PBEsol run on elemental sodium (Na) (Im-3m, No. 229) finished: resistivity at 300 K = 3.6 μΩ cm [measured: resistivity = 4.7 μΩ cm (bcc, 293 K)]
PBEsol run on CaMg2 (Fd-3m) finished: resistivity at 300 K = 10.4 μΩ cm
r2SCAN run on TaNb (Pm-3m, No. 221) finished: resistivity at 300 K = 16.4 μΩ cm [measured: Nb0.5Ta0.5 (alloy, Im-3m): resistivity = 16.66 μΩ cm (300 K, drawn wire)]
PBEsol run on hexagonal hafnium diboride, +3% shear strain between [1-100] and [11-20] finished: resistivity at 300 K = 4.9 μΩ cm [measured: unstrained HfB2 (P6/mmm): resistivity = 8.8 μΩ cm (293 K)]
r2SCAN run on Li3Pt2H3 (I4/mmm, No. 139) finished: resistivity at 300 K = 9.6 μΩ cm
r2SCAN run on tetragonal diplatinum silicide, +2.25% uniaxial strain along [100] finished: resistivity at 300 K = 4.4 μΩ cm [measured: Pt2Si (I4/mmm): resistivity = 35.2 μΩ cm (film, 295 K, four-point probe)]
PBEsol run on B2 ScCd (Pm-3m) finished: resistivity at 300 K = 22.0 μΩ cm
r2SCAN run on L10 titanium monoaluminide finished: resistivity at 300 K = 17.1 μΩ cm [measured: TiAl (phase not stated): resistivity = 48.5 μΩ cm (fused sample)]
PBEsol run on B2 ruthenium monoaluminide, +1.6% uniaxial strain along [110] finished: resistivity at 300 K = 7.0 μΩ cm [measured: unstrained RuAl (Pm-3m): resistivity = 14.3 μΩ cm (polycrystal, 300 K, van der Pauw)]
r2SCAN run on hcp Cd (P63/mmc), -0.8% uniaxial strain along [0001] finished: resistivity at 300 K = 12.4 μΩ cm [measured: unstrained Cd (hcp, P63/mmc): resistivity = 7.27 μΩ cm (295 K)]
PBEsol run on D022 TaNi3 finished: resistivity at 300 K = 9.4 μΩ cm
PBEsol run on Lu (P63/mmc) finished: resistivity at 300 K = 37.9 μΩ cm [measured: resistivity = 58.8 μΩ cm (298 K)]